Calculated properties

HSE06 predicts that SrCaSeS(21-34) surface (R3m) (top layer SrCaSeS, then SrCaSeS, from the bulk band edges) has a surface ionisation energy of 5.11 eV.
rigid-ion Morse (force field) predicts that CaMnSi2O6 (R-3) (-1% uniaxial strain parallel to [11-20]) (remark: without LO-TO splitting) has a highest Γ-point phonon frequency of 923 1/cm.
HSE12s predicts that TiNi2Al5 (P2/m) has a mean density of states in a window of roughly ±0.2 eV centred on E_F of 0.359 states/eV per atom.
r2SCAN predicts that HfZnAl2 (P4/mmm) has a theoretical energy band gap of 0.00 eV.
PBEsol+DMFT predicts that IrCo4 (C2/m) (-2.4% uniaxial strain parallel to [100]) has a largest persistent d-electron local moment in the paramagnet of 0.596 μ_B, a largest instantaneous d-shell magnetic moment of 1.575 μ_B and a quasiparticle mass enhancement factor m*/m_b of 1.848.
r2SCAN+rVV10 gives a NbP(103)/GeSb2Te4(0001) junction a minimum atom–atom distance between film and substrate of 2.94 Å and a dipole potential step across the interface of 0.62 eV.
BEEF-vdW predicts that OsAlO4 (P21/c) has a mean density of states in a window of roughly ±0.4 eV centred on E_F of 0.499 states/eV per atom, a spin polarisation in the vicinity of the Fermi level of -25.92 % and a highest spin moment of any atom of 0.584 μ_B.
a dielectric-dependent hybrid + SOC gives Sr0.5Pb0.5Hf0.5Ti0.5O3/Y0.5Bi0.5ScO3 on KTaO3(001) a valence band lineup (Sr0.5Pb0.5Hf0.5Ti0.5O3 measured from Y0.5Bi0.5ScO3) of -0.239 eV, a theoretical bandgap of Sr0.5Pb0.5Hf0.5Ti0.5O3 of 3.473 eV and a theoretical bandgap of Y0.5Bi0.5ScO3 of 4.199 eV.
HSEsol gives MgCd3S4 (P-43m) (remark: without LO-TO splitting) a highest Γ-point phonon frequency of 335 1/cm.
HSE06 predicts that galena (PbS) has a theoretical minimum direct band gap of 0.84 eV and a theoretical electronic band gap E_g with SOC included of 0.33 eV. In experiments on it, the smallest direct gap is 0.41 eV (rocksalt, 300 K, direct) and the band gap is 0.41 eV (cubic, 298 K).
r2SCAN gives Sc4Ni2GaGe4 (C2/m) a Fermi-level density of states of 0.35 per eV per atom.
r2SCAN gives IrO(PO4) (C2/c) an unscreened plasma frequency of 2.78 eV, a Fermi velocity v_F (rms) of 3.98 ×10⁵ m/s, a ρ_0 × λ of 27.5 ×10⁻¹⁶ Ω m², a plasma frequency along the direction where it is lowest of 1.23 eV, a maximum plasma frequency of 4.43 eV and a resistivity scaling figure of merit ρλ for the best axis of 12.2 ×10⁻¹⁶ Ω m².
r2SCAN+rVV10 predicts that neptunium-237 Mössbauer spectra of Tl3Cd2NpSe6 (C2/m) has a chemical isomer shift of neptunium with respect to NpAl2 of -11 mm/s.
LDA predicts that 1T-Nb2CS2 has an average volume per atom of 15.2 Å^3/atom. In the lab, it shows a volume of 15.82 Å³/atom (diffraction).
PBEsol predicts that InGa5AsSb5 (P3m1) (+2.4% uniaxial strain along [0001]) has an energy difference ΔE with respect to the unstrained lattice of 4.483 meV/atom and a uniaxial stress (+ tensile, − compressive) of 2.217 GPa.
vdW-DF2 predicts that ScPdAg4 (F-43m) has an E_f of -0.10 eV/atom.